Computed values

Task: estimate the DFT-r2SCAN result for BaMnNiAs2 (barium manganese nickel arsenide) [I-4m2, #119] (remark: metallic, and in good metals electrons carry most of the heat).
Answer: B/G ratio 1.91, longitudinal elastic wave velocity (vl) 3.99 km s⁻¹, transverse sound velocity 2.21 km s⁻¹, vm 2.47 km s⁻¹, characteristic Debye temperature Θ 264 K and amorphous limit of the lattice thermal conductivity 0.61 W/(m K)

Task: estimate the DFT-r2SCAN result for Zr3Ru4Al [Pmmm].
Answer: principal component of the electric field gradient at the aluminum site 1.01 ×10²¹ V/m², Al-site field-gradient asymmetry parameter 0.26, magnitude of CQ(Al) 3.58 MHz and highest-frequency Al NQR line 1.06 MHz

Task: estimate the DFT-r2SCAN result for intermetallic Ti3CoPd2 [P4/mmm, #123].
Answer: imaginary part of the interband dielectric function at 3 eV 17 and imaginary part of the interband dielectric function at 5 eV 11

Task: estimate the r2SCAN+rVV10 with HSE06 band edges result for I4/mmm molybdenum disilicide (001)/P213 ruthenium monosilicide (100) (remark: this method failed a lab check: a barrier's change between two metals on one substrate).
Answer: n-type Schottky barrier height 0.419 eV and p-type Schottky barrier height 0.277 eV

Q: What does DFT-r2SCAN give for intermetallic MnPd6Zn5 [Cmmm, #65]?
A: The logarithmic volume derivative of the magnetic moment is 0.21 and the bulk modulus is 156 GPa.

Q: What does DFT-PBEsol give for Zn6GeO8 [Fm-3m, #225]?
A: The directionally averaged hole effective mass (harmonic mean) is 0.835 m_e, the Voigt–Reuss–Hill shear modulus is 62.04 GPa, the polycrystalline Young's modulus (Hill) is 165.4 GPa, the C11 is 229.7 GPa, the C12 is 133.3 GPa and the C44 is 73.44 GPa.

Task: estimate the r2SCAN+rVV10 result for Co3TiS5 (cobalt titanium sulfide) [P-6m2, #187].
Answer: largest site-resolved magnetic moment 2.07 Bohr magnetons, magnetisation μ0M 0.00 T, unsigned degree of spin polarisation at EF 0.00 % and ferromagnetic stabilization energy relative to the lowest competing magnetic order -60 meV per magnetic atom

Task: estimate the DFT-r2SCAN result for intermetallic Ba3Pd2Cu2 [C2/m, #12].
Answer: formation enthalpy -0.32 eV/atom

Q: What does r2SCAN+U and HSE06 give for NiMgP4O12 [C2/c, #15]?
A: The highest infrared-active longitudinal optical mode frequency is 1378 cm-1.

Q: What does DFT-r2SCAN give for Sc3Zn2Al [Cmmm]?
A: The principal component of the electric field gradient at the zinc site is -0.38 ×10²¹ V/m², the Zn-site field-gradient asymmetry parameter is 0.69, the magnitude of CQ(Zn) is 1.12 MHz, the highest-frequency Zn NQR line is 0.313 MHz, the principal component of the electric field gradient at the aluminum site is 0.43 ×10²¹ V/m² and the Al-site field-gradient asymmetry parameter is 0.67.

Task: estimate the DFT-HSE06 result for Ag_i in AgAuO2 (silver gold oxide) [P21/c, #14].
Answer: transition level ε(+/0) measured from the VBM 1.73 eV and transition level ε(+/0) measured down from the CBM 0.08 eV

Task: estimate the HSE06+SOC result for holes in ScCuSi [P-62m].
Answer: peak relaxation-time-normalized power factor at 900 K 0.13 ×10¹⁰ W/(m K² s)

Task: estimate the DFT-r2SCAN result for Ca2Pd3Ge2 [Pmma].
Answer: imaginary part of the interband dielectric function at 3 eV 7.0 and imaginary part of the interband dielectric function at 5 eV 5.4

Task: estimate the DFT-HSE06 result for delafossite AgScO2 [R-3m].
Answer: net magnetic moment μ 0.00 μB/atom

Task: estimate the SCAN result for MnHfSb2 [P-3m1] (remark: doubtful: it includes the strain energy of another functional's geometry).
Answer: formation enthalpy -0.38 eV/atom

Q: What does r2SCAN+rVV10 give for In4AgSbSe8 [R3m, #160]?
A: The mean Bader effective charge QB of Ag is 0.36 e, the mean Bader effective charge QB of In is 1.23 e, the mean Bader effective charge QB of Sb is 1.07 e and the mean Bader effective charge QB of Se is -0.80 e.

Task: estimate the DFT-PBEsol result for ordered In0.4Ga0.2Al0.4As [I-4m2, #119] (in the In2GaAl2P5 lattice).
Answer: softest optical mode frequency at q = 0 (negative if unstable) 35.32 cm-1

Task: estimate the DFT-r2SCAN result for intermetallic Sc2Pd5Cu [Pbam, #55].
Answer: Fermi-level DOS projected onto Sc 3d orbitals (per eV per Sc atom) 0.30, Fermi-level DOS projected onto Pd 4d orbitals (per eV per Pd atom) 0.046 and Fermi-level DOS projected onto Cu 3d orbitals (per eV per Cu atom) 0.023

Q: What does DFT-HSE06 give for intermetallic Au3In [I4/mmm, #139]?
A: The atomic volume is 18.4 Å3/atom.
When Au3In (Pmmn) is measured, the volume is 17.98 Å³/atom (diffraction).

Q: What does DFT-r2SCAN give for Hg3Cd3S2Te4 [P3m1, #156]?
A: The cell parameter a is 4.490 Å, the c is 22.07 Å, the volumetric mass density is 6.523 g cm⁻³ and the ⟨dNN⟩ is 2.700 Å.

Task: estimate the DFT-r2SCAN result for intermetallic Y3Cu2Ga4 [C2/m, #12].
Answer: mean Bader effective charge QB of Y 1.65 e, mean Bader effective charge QB of Cu -0.83 e and mean Bader effective charge QB of Ga -0.82 e

Task: estimate the r2SCAN+rVV10 result for the (010) face of SrLaBi2S6 (strontium lanthanum bismuth sulfide) [P21/c, #14] (terminated by S over S (out of BiS), Bi (out of BiS) and S).
Answer: work function 4.00 eV

Task: estimate the r2SCAN+rVV10 result for Y5AgSe8 (yttrium silver selenide) [F-43m, #216].
Answer: atomic volume 29.0 Å3/atom

Q: What does DFT-r2SCAN give for Na2SrPuS4 [P2/m]?
A: The magnetisation μ0M is 0.24 T.